CrV2Te3Se (Cm) / r²SCAN / elastic tensor component C<sub>44</sub> 45.0 GPa / elastic tensor component C<sub>55</sub> 36.3 GPa / elastic tensor component C<sub>66</sub> 35.7 GPa / elastic tensor component C<sub>15</sub> -11.5 GPa / elastic tensor component C<sub>25</sub> 9.5 GPa / elastic tensor component C<sub>35</sub> 10.0 GPa
NbNiC (Pmma) / r²SCAN / ρ 7.99 g cm⁻³ / decomposition energy (negative if stable) 73 meV/atom / E<sub>coh</sub> 6.61 eV/atom / DOS(E<sub>F</sub>) 0.53 per eV per atom
C<sub>6</sub>H<sub>9</sub>IS<sub>3</sub> (P-1) / r2SCAN+rVV10 / m<sub>e</sub>* (5° from [100]) 1.8 m_0 / electron effective mass m* along a direction tilted 25° from the reciprocal axis b* 8.9 m_0 / m<sub>e</sub>* (12° from [1−1−1]) 14 m_0
CuTiSnS4 (Imma), 119Sn Mössbauer spectrum / r²SCAN / Sn Mössbauer isomer shift with respect to CaSnO<sub>3</sub> or SnO<sub>2</sub> 1.96 mm/s / QS(Sn) 0.09 mm/s / V<sub>zz</sub>(Sn) -1.11 ×10²¹ V/m² / EFG asymmetry parameter η at the Sn site 0.44
TiGa3 (I4/mmm) / r²SCAN / bulk/shear modulus ratio 1.43 / longitudinal speed of sound 5.58 km s⁻¹ / shear wave velocity 3.36 km s⁻¹ / mean sound speed 3.72 km s⁻¹ / Debye temp. 445 K / minimum lattice contribution to the thermal conductivity 1.1 W/m-K
Si<sub>5</sub>V<sub>6</sub> (Ibam) / r²SCAN / unscreened plasma energy of the conduction electrons 2.19 eV / minimum principal-axis bare plasma energy ħω_p,min 1.73 eV / lowest plasmon energy ħω_pl 21.03 eV / solar absorptance at zero transmittance 45 % / T<sub>lum</sub> (film thickness 10 nm) 22 % / hyperbolic spectral bandwidth Δ(ħω) 0.00 eV
Ba2Pd2Au15 (R-3m) / r²SCAN / volume-normalized absorption cross section of a small nanosphere in water (400–700 nm) 23 μm²/μm³ / volume-normalized absorption cross section of a small nanosphere in water (700–1350 nm) 5.9 μm²/μm³
C<sub>7</sub>H<sub>14</sub>ClN<sub>10</sub>NdO<sub>6</sub> (P-1), V<sub>H</sub> defect, 2i site at (0.48, 0.34, 0.74) / HSE06 (remark: 4f levels left out) / acceptor level (0/-) above E<sub>v</sub> 2.05 eV / acceptor level (0/-) below E<sub>c</sub> 3.28 eV
Pd4Al3Ge (R3) / r²SCAN / 4d-projected local density of states at the Fermi level per eV per palladium atom 0.13 / 3p-projected local density of states at the Fermi level per eV per aluminum atom 0.19 / 4s-projected local density of states at the Fermi level per eV per germanium atom 0.060 / 4p-projected local density of states at the Fermi level per eV per germanium atom 0.18
dimolybdenum carbide (11-21) surface (P-31m), terminated by C over 3 Mo / r²SCAN / WF 4.72 eV; vs measured: Mo2C (phase not stated): work function = 4.74 eV
Ta<sub>12</sub>TiW<sub>2</sub>Zr (Fm-3), +2% uniaxial deformation along [110] / CHGNet 0.3.0 (machine-learned potential) / E(ε) − E(0) 1.736 meV/atom / uniaxial stress (+ tensile, − compressive) 1.509 GPa
SmCo(SeO3)2Cl (P-1) / r2SCAN+U / average volume of samarium atoms by Bader partitioning 15.2 Å³ / average volume of cobalt atoms by Bader partitioning 10.0 Å³ / average volume of selenium atoms by Bader partitioning 16.5 Å³ / average volume of chlorine atoms by Bader partitioning 27.1 Å³ / average volume of oxygen atoms by Bader partitioning 14.1 Å³
SrPdSn3 (I4mm) / r²SCAN / unit-cell edge length a 4.833 angstrom / unit-cell edge length c 11.28 angstrom / ρ 6.935 g cm⁻³ / average nearest-neighbor distance 2.829 angstrom; vs measured: a = 4.793 Å (X-ray powder diffraction)
Pd3Pb2Se2 (R-3m), (01-12) surface, ending in Se over 2 Pd / r²SCAN / WF 5.50 eV
Sc3Mg3PdPt2 (P-62m) / r²SCAN / (ρλ)_max (worst transport axis) 26.5 ×10⁻¹⁶ Ω m²
Al<sub>3</sub>La<sub>2</sub>Pt (R-3m) / optB88-vdW / average DOS within approximately ±0.2 eV of the Fermi level 0.544 states/eV per atom